Computed values

Calculations on PdSe2Br (P2/m) with r2SCAN meta-GGA yield a cell volume per atom of 23 Å3/atom.
With r2SCAN+rVV10, we obtain for orthorhombic PbO (Pmn21) (at T = 300 K) a κ_lat (a axis) of 6.6 W/m·K, a lattice thermal conductivity along the b axis of 1.3 W/m·K and a κ_ph ∥ c of 4.5 W/m·K. Measurements on PbO (phase not stated) find a thermal conductivity of 2.8 W/(m K) (298 K) and a thermal conductivity of 2.77 W/(m K) (ceramic, 310.9 K, bulk density 7.98 g/cm3).
With r2SCAN meta-GGA, we obtain for orthorhombic Ti4In (Immm) a cell volume per atom of 18 Å3/atom.
Calculations on monoclinic Sn10SSeTe8 (C2/m) with DFT (PBEsol) yield a cell volume per atom of 30 Å3/atom.
With r2SCAN+rVV10 shifted to the HSE06 gap, we obtain for orthorhombic Ca(ClO2)2 (Ccce) an energy at which direct absorption first reaches 1 per micrometre of 5.01 eV, a calculated offset of the absorption onset above the band gap of 0.77 eV, an energy at which direct absorption first reaches 10 per micrometre of 5.70 eV, a direct absorption coefficient at 589 nm of 0.00 per μm and an ideal solar cell efficiency η (thickness L = 0.5 μm, direct absorption) of 0.0 %.
With r2SCAN meta-GGA, we obtain for orthorhombic Fe3Co2Pt6Ni (Amm2) (at a pressure of 4.5 GPa) a mean density of states in a window of roughly ±0.4 eV centred on E_F of 0.682 states/eV per atom, a spin polarisation in the vicinity of the Fermi level of -53.75 % and a highest spin moment of any atom of 3.263 μ_B.
Calculations on cubic TaTi (Pm-3m) (m/n superlattice, m = 1, n = 1) with r2SCAN meta-GGA yield a mean density of states in a window of roughly ±0.4 eV centred on E_F of 1.741 states/eV per atom.
With r2SCAN+rVV10 with HSE06 band edges, we obtain for interstitial H in r-BS (R-3m) a ZPL (h⁺ capture at q = 0) of 1.57 eV and an E_rel (h⁺ capture at q = 0) of 1.79 eV.
Calculations on BeS (P63mc) with r2SCAN meta-GGA yield a S 3p orbital occupancy per atom of 4.5 and a S 3p-band center vs. VBM (occupied states) of -2.74 eV.
Calculations on cubic Pt7Al (Fm-3m) with DFT (PBEsol) (remark: without LO-TO splitting) yield a maximum zone-center phonon frequency (no LO-TO splitting) of 213 cm^-1.
With r2SCAN meta-GGA, we obtain for tetragonal MnNi14As (P4/mmm) a μ_Mn of 3.55 μ_B and a μ_As of 0.04 μ_B.
Calculations on Mg2AlCr3S8 (R-3m) with r2SCAN meta-GGA yield a maximum atomic magnetic moment μ_max of 2.79 μ_B, a net magnetization of 0.00 T and an energy change from FM to the most stable non-FM ordering of -5 meV per magnetic atom.
Calculations on trigonal HgZn5S3Se3 (P3m1) with DFT (PBEsol) (remark: without LO-TO splitting) yield a maximum zone-center phonon frequency (no LO-TO splitting) of 329 cm^-1.
Calculations on trigonal SrCePt2As2 (P-3m1) with HSE06 hybrid DFT yield a calculated E_g of 0.0 eV.
Calculations on the Ge_As defect in rhombohedral B6As (R-3m) (growth conditions giving the lowest defect formation energy) with r2SCAN with HSE06 band edges (remark: further charges may be stable) yield a formation energy at the VBM for charge state +1 of 1.35 eV and a formation energy at the VBM for charge state -1 of 1.66 eV.
Calculations on monoclinic AgCu4(PO4)3 (C2/c) with r2SCAN+U yield an average Ag Bader charge of 0.75 e, an average Cu Bader charge of 1.32 e, an average P Bader charge of 3.87 e and an average O Bader charge of -1.47 e.
With Boltzmann equation in the hybrid HSE06, we obtain for tetragonal CuHg2AlS4 (I-4) a proportion of lattice thermal conductivity due to interband phonon tunnelling at room temperature (Boltzmann transport, HSE06) of 8.56 %, a lattice thermal conductivity anisotropy κ_max/κ_min at room temperature (HSE06) of 1.03, a HSE06 lattice thermal conductivity along the least conductive direction at room temperature of 1.32 W/m·K, a mean phonon Γ/ω (HSE06, 300 K) of 4.5 % and a mean phonon thermal conductivity at room temperature from Boltzmann transport with the HSE06 hybrid functional of 1.35 W/m·K.
With r2SCAN meta-GGA, we obtain for MgAg2SnS4 (P-42m) an electron effective mass of 0.20 m_e.
With r2SCAN+rVV10, we obtain for K6BaCl8 (Fm-3m) an E_hull of 50 meV per atom, an atomisation energy per atom of 3.60 eV/atom and a ρ of 2.19 g/cm^3.
Calculations on orthorhombic Mo2C ((100) biaxial strain, ε_∥ = +1.5%, ε_⊥ = 0) with MACE-MPA-0 (machine-learned potential) yield a ΔE vs. the undeformed cell of 11.02 meV per atom and an average in-plane stress (tensile positive) of 9.150 GPa.
Calculations on hexagonal Ba3Fe2RhO9 (P63mc) (at T = 300 K) with r2SCAN+U yield a phonon thermal conductivity in the a direction inside one 100 nm grain of 2.5 W/m·K, a κ_L ∥ b (within one 100 nm grain) of 2.5 W/m·K and a phonon thermal conductivity in the c direction inside one 100 nm grain of 2.0 W/m·K.
With vdW-DF3-opt2, we obtain for wulfenite (PbMoO4) (I41/a) an aggregate shear modulus of 26.8 GPa, an isotropic modulus of elasticity E of 71.7 GPa, a ν_iso of 0.338, an elastic stiffness constant C11 of 112 GPa, an elastic stiffness constant C12 of 69.0 GPa and an elastic stiffness constant C13 of 53.2 GPa. In experiments on it, the shear modulus is 24.45 GPa (298 K, Hill average from single-crystal elastic constants, ultrasonic pulse), the Young's modulus is 66 GPa, the Poisson's ratio is 0.35, the C11 is 109 GPa (ultrasound velocities), the C12 is 63.2 GPa (single crystal, 293 K) and the C13 is 53 GPa (wulfenite, 298 K).
With mBEEF, we obtain for NbVC (P4/nmm) a mean density of states in a window of roughly ±0.2 eV centred on E_F of 0.394 states/eV per atom.
Calculations on monoclinic Cs2UNp2Te6 (C2/m) with HSE06 hybrid DFT yield a calculated E_g of 1.2 eV.